Computed values

Y4CSb2 [I4/mmm] was studied in r²SCAN+rVV10, where its log moment slope with log volume equals -1.81 and its hydrostatic bulk modulus equals 74.8 GPa.
Within DFT (r2SCAN), NaO₂ [#58] is found to have an elastic constant (C11) of 61.5 GPa, an elastic constant (C12) of 38.3 GPa, an elastic constant (C13) of 23.5 GPa, an elastic constant (C22) of 80.1 GPa, an elastic constant (C23) of 19.6 GPa and an elastic constant (C33) of 40.6 GPa.
Within DFT-PBEsol, a (010)-cut slab of MnIr₅ (roughly 11 Å in thickness, outermost Ir sites occupied by Pt) is found to have a mean distance to the nearest neighbour of 2.650 Å, a height between the outermost atoms of 9.387 Å and a distance from a replaced site to the nearest atom of the rest of the film of 2.660 Å.
Within HISS, Ta₃NbVN₅ [#156] is found to have a volume of 10.1 Å³ per atom.
Within r²SCAN0, vacancy-ordered double perovskite Rb₂SeBr₆ [#225] is found to have a calculated smallest direct gap of 3.670 eV.
VO [#12] was studied in r²SCAN+U, where its volume equals 10.7 Å³ per atom. As measured, VO (Fm-3m) has a volume of 8.57 Å³/atom (diffraction).
A (110)-oriented surface of MnPd₂In [#225] (film 6.7 angstroms in thickness) was studied in DFT (r2SCAN), where its density of states within about 0.2 eV of the Fermi level equals 0.513 states/eV per atom and its largest spin moment on one atom equals 4.464 μB.
ScPd₅Au₂ [#55] was studied in DFT (r2SCAN), where its shear modulus equals 58.1 GPa, its Young's modulus equals 156 GPa, its Poisson ratio equals 0.34, its density equals 12.7 g/cm³, its hydrostatic bulk modulus equals 166 GPa and its universal anisotropy index equals 0.74.
TiPt₈ [#139] was studied in DFT (r2SCAN), where its volume equals 15.2 Å³ per atom. In experiments on TiPt8 (I4/mmm), the volume is 14.96 Å³/atom (diffraction).
Within DFT (r2SCAN), layered α-LiAlO₂ (temp. 600 K) is found to have a median speed (heat carriers along the best direction) of 4.3 km/s and a median lifetime (heat carriers along the best direction) of 0.75 ps.
Within r²SCAN+rVV10, Na2Mg2BiAs [P4mm] is found to have a volume of 25.5 Å³ per atom.
SrBO₂(OH) [#14] was studied in DFT (r2SCAN), where its mean Bader basin volume (Sr) equals 17.3 Å³, its mean Bader basin volume (H) equals 1.4 Å³, its mean Bader basin volume (B) equals 1.7 Å³ and its mean Bader basin volume (O) equals 17.0 Å³.